First-principles data

| Compound | Symmetry | Case | Functional | Result | observed |
|---|---|---|---|---|---|
| Pa2N2Po | I4/mmm, #139 | - | r²SCAN | elastic shear modulus 53 GPa; Young modulus 132 GPa | - |
| zinc-blende AlP | F-43m | - | HSE | calculated bandgap energy 2.31 eV | band gap 2.45 eV (zincblende, 298 K, indirect) |
| Be2Li2SbAs | P3m1, #156 | - | r²SCAN | net spin moment 0.00 μB/atom | - |
| Al2Co15Ce2 | R-3m, #166 | - | r²SCAN | largest local moment 1.83 Bohr magnetons; J_s 1.02 T; unsigned degree of spin polarisation at E_F 52 % | - |
| NaAgI2O6 | P2_1/c, #14 | temperature: 300 | Boltzmann equation in PET-MAD, on a structure that the potential relaxed and DFT didn't | direction-averaged lattice thermal conductivity at 300 K from the phonon BTE with a machine-learning interatomic potential 0.91 W m⁻¹ K⁻¹; largest eigenvalue of the κ_l tensor at 300 K (MLIP + BTE) 1.16 W m⁻¹ K⁻¹; lattice contribution to the thermal conductivity at 300 K, minimized over direction (Boltzmann equation, ML interatomic potential) 0.67 W m⁻¹ K⁻¹; max/min LTC anisotropy at 300 K (MLIP-BTE) 1.73; isotropic average of κ_l at 300 K in the absence of isotopic disorder (MLFF-based Boltzmann transport calculation) 0.91 W m⁻¹ K⁻¹; MLIP-BTE average phonon linewidth normalized by frequency at 300 K 7.4 % | - |
| FeCaLiAs2 | P2/m, #10 | - | r²SCAN | maximum eigenvalue of the hole effective-mass tensor 5.86 m0; vertical energy spacing from the valence band edge to the next band below 0.22 eV; closest approach in energy of the next band to the lowest conduction band in the vicinity of the CBM 0.08 eV; minimum splitting between the top two valence bands near the VBM 0.14 eV; abs(E_c↑ − E_c↓) 0.00 eV; splitting between the spin-up and spin-down valence band maxima 0.00 eV | - |
| B2AlAs3 | I-4m2, #119 | - | GGA-PBEsol | elastic stiffness c13 66.42 GPa; elastic stiffness c33 213.0 GPa; elastic stiffness c44 83.19 GPa; Voigt-Reuss-Hill Poisson ratio ν_VRH 0.220; Vickers hardness predicted by an empirical model 11.34 GPa; longitudinal sound speed in the polycrystalline material 6.743 km/s | - |
| RhAl (rhodium aluminide) | R-3m, #166 | - | GGA-PBEsol | calculated bandgap energy 0.00 eV | - |
| AlBN2 | P3m1, #156 | uniaxial strain ∥ [1-100]: -0.75% | PBE+D4 | atomic volume 8.2 A^3/atom | - |
| AgZr2 | I4/mmm, #139 | biaxially strained by +1.5% in the (001) plane, cell otherwise fixed | GGA-PBEsol | calculated bandgap energy 0.00 eV | - |
| InZn2NaS4 | R-3m, #166 | - | r²SCAN | crystallographic density D_x 4.03 g/cm³; E_compound − E_competing phases 28 meV/atom | - |
| AgCsCl2 | Pna2_1, #33 | - | r²SCAN | crystallographic density D_x 3.89 g/cm³; E_compound − E_competing phases 48 meV/atom; crystal binding energy relative to isolated atoms 2.96 eV atom⁻¹ | - |
| KCsH2F4 | I422, #97 | - | r²SCAN | conduction-band effective mass 0.54 m0 | - |
| AlNiCoTa | P4mm, #99 | - | GGA-PBEsol | lowest Γ-point phonon frequency excluding acoustic modes (imaginary reported as negative) 141.4 cm-1; phonon-limited basal-plane resistivity at 300 K 18.25 uOhm cm; phonon resistivity ρ_ph parallel to c at T = 300 K 24.54 uOhm cm; electron-phonon coupling parameter 0.342; average distance an electron travels between collisions at 300 K 6.412 nm | - |
| GaMg2Li | Fm-3m, #225 | - | GGA-PBE | elastic shear modulus 22 GPa; Young modulus 55 GPa | - |
| Cu2K3O4 | Cmcm, #63 | - | r²SCAN | net spin moment 0.00 μB/atom | - |
| PdCl2 (palladium dichloride) | Imma, #74 | - | HSE | calculated bandgap energy 1.07 eV | - |
| 3C-carborundum | - | uniaxially strained by +2.4% along [110], zero transverse strain | GGA-PBEsol | calculated smallest direct gap 4.199 eV | unstrained SiC (3C, F-43m): smallest direct gap 6.0 eV (298 K) |
| YBrF2 | R-3m | - | r2SCAN+rVV10 | crystallographic density D_x 4.93 g/cm³; E_compound − E_competing phases -4 meV/atom; crystal binding energy relative to isolated atoms 5.64 eV atom⁻¹ | - |
| Th3C2As | P-3m1 | - | GGA-PBEsol | crystallographic density D_x 10.40 g/cm³; DOS at the Fermi level 0.36 per eV per atom | - |
| brookite (titania) | - | (010) face, 4.6 Å thick film | HSE | surface electron affinity χ 4.26 eV | TiO2 (rutile, P42/mnm): surface electron affinity 4 eV (single crystal, derived from Au barrier height, assuming effective mass 9 m0, Au Schottky barrier) |
| Pt5Bi8I3 | C2/m | - | r2SCAN+rVV10 | current spin polarization P (majority minus minority) 0.0 %; v_F (rms) 4.70 10⁵ m/s; minimum plasma energy ħω_p over all directions 1.21 eV; ρ_0λ 50.1 10⁻¹⁶ Ω m²; minimum ρλ over the transport axes 25.5 10⁻¹⁶ Ω m²; ρλ along the worst axis 143.3 10⁻¹⁶ Ω m² | - |
| Ni3ZrB2 | P6/mmm, #191 | - | r²SCAN | calculated bandgap energy 0.00 eV | - |
| perovskite OsNaO3 | - | - | r2SCAN+rVV10 | largest local moment 1.03 Bohr magnetons; J_s 0.00 T; E(lowest non-FM order) − E(FM) -199 meV per magnetic atom | ordered moment 1 μB (perovskite, for Os) |